- trinickel bis(orthophosphate) (Ni$_{3}$(PO$_{4}$)$_{2}$) (P2$_{1}$/c): HSE06 largest absolute integrated magnetization in any Ni atomic sphere 1.72 Bohr magnetons
- iron tribromide (FeBr$_{3}$) (R$\bar{3}$): HSE06 largest absolute integrated magnetization in any Fe atomic sphere 4.06 Bohr magnetons, largest absolute integrated magnetization in any Br atomic sphere 0.21 Bohr magnetons; vs experiment: ordered moment = 4.9 μB (single crystal, for Fe, 4.8 K, single-crystal neutron diffraction)
- CsAgF5 (Immm): HSE06 largest absolute integrated magnetization in any Ag atomic sphere 0.29 Bohr magnetons
- Mn$_{2}$CrTi$_{3}$(PO$_{4}$)$_{6}$ (R3): HSE06 largest absolute integrated magnetization in any Mn atomic sphere 4.37 Bohr magnetons, largest absolute integrated magnetization in any Cr atomic sphere 2.43 Bohr magnetons, largest absolute integrated magnetization in any Ti atomic sphere 0.68 Bohr magnetons
- Cs$_{7}$Fe$_{4}$F$_{15}$ (P2$_{1}$/c): HSE06 largest absolute integrated magnetization in any Fe atomic sphere 3.42 Bohr magnetons
- cobalt manganite (CoMn$_{2}$O$_{4}$) (P1): HSE06 largest absolute integrated magnetization in any Mn atomic sphere 4.03 Bohr magnetons, largest absolute integrated magnetization in any Co atomic sphere 2.53 Bohr magnetons
- Na2BaHgF8 (P2/m): HSE06 largest absolute integrated magnetization in any Hg atomic sphere 0.56 Bohr magnetons, largest absolute integrated magnetization in any F atomic sphere 0.24 Bohr magnetons
- NaTiSnCl$_{6}$ (C2/c): HSE06 largest absolute integrated magnetization in any Ti atomic sphere 0.83 Bohr magnetons